Simulation summary

1. Nb5Au in Cmmm: r2SCAN shear modulus 62.9 GPa, Young's modulus 169 GPa, Poisson ratio 0.35, density 10.3 g/cm³, hydrostatic bulk modulus 185 GPa, universal anisotropy index 0.10
2. MgAl2Si6O16 in P1: r2SCAN shear modulus 32.7 GPa, Young's modulus 77.0 GPa, Poisson ratio 0.18, density 2.42 g/cm³, hydrostatic bulk modulus 32.7 GPa, universal anisotropy index 0.99
3. LuHCl in R-3m: r2SCAN+rVV10 shear modulus 21.4 GPa, Young's modulus 54.5 GPa, Poisson ratio 0.27, density 6.96 g/cm³, hydrostatic bulk modulus 34.3 GPa
4. clinopyroxene zinc metasilicate in C2/c: r2SCAN shear modulus 51.9 GPa, Young's modulus 130 GPa, Poisson ratio 0.25, density 4.24 g/cm³, hydrostatic bulk modulus 68.3 GPa, universal anisotropy index 1.5; vs measured: bulk modulus = 75 GPa (clinopyroxene HT-C2/c); ZnSiO3 (ilmenite, R-3): density = 5.253 g/cm³ (X-ray density, powder X-ray diffraction)
5. magnesium manganese vanadium oxide Mg7Mn2V3O12 in P-1: r2SCAN+U shear modulus 113 GPa, Young's modulus 277 GPa
6. cubic double perovskite Ba2BiTaO6: r2SCAN shear modulus 61.9 GPa, Young's modulus 162 GPa, Poisson ratio 0.31, density 7.93 g/cm³, hydrostatic bulk modulus 141 GPa, universal anisotropy index 0.92
7. (HNO3)(XeF2) in Pnma: r2SCAN+rVV10 shear modulus 7.2 GPa, Young's modulus 18.7 GPa, Poisson ratio 0.30, density 3.46 g/cm³, hydrostatic bulk modulus 15.6 GPa, universal anisotropy index 5.0
8. intermetallic La6Ru2RhAu in R3: r2SCAN shear modulus 14.1 GPa, Young's modulus 37.6 GPa, Poisson ratio 0.33, density 7.34 g/cm³, hydrostatic bulk modulus 36.9 GPa
9. intermetallic ZrNi2Rh in P4/mmm: r2SCAN shear modulus 95.7 GPa, Young's modulus 247 GPa, Poisson ratio 0.29, density 9.45 g/cm³, hydrostatic bulk modulus 196 GPa, universal anisotropy index 0.33
10. NiWO4 (nickel tungstate) in C2/m: r2SCAN+U shear modulus 55.6 GPa, Young's modulus 148 GPa, Poisson ratio 0.33, density 6.84 g/cm³, hydrostatic bulk modulus 145 GPa, universal anisotropy index 0.44; vs measured: NiWO4 (monoclinic wolframite, P2/c): bulk modulus = 137 GPa (powder, high-pressure synchrotron XRD)
11. yttrium nickel arsenide YNiAs2 in P4/nmm: r2SCAN shear modulus 45.3 GPa, Young's modulus 118 GPa, Poisson ratio 0.30, density 6.76 g/cm³, hydrostatic bulk modulus 99.9 GPa, universal anisotropy index 0.33
12. intermetallic Sc4PtZn2Ga in R-3m: r2SCAN shear modulus 51.4 GPa, Young's modulus 131 GPa, Poisson ratio 0.28, density 6.57 g/cm³, hydrostatic bulk modulus 98.1 GPa, universal anisotropy index 1.1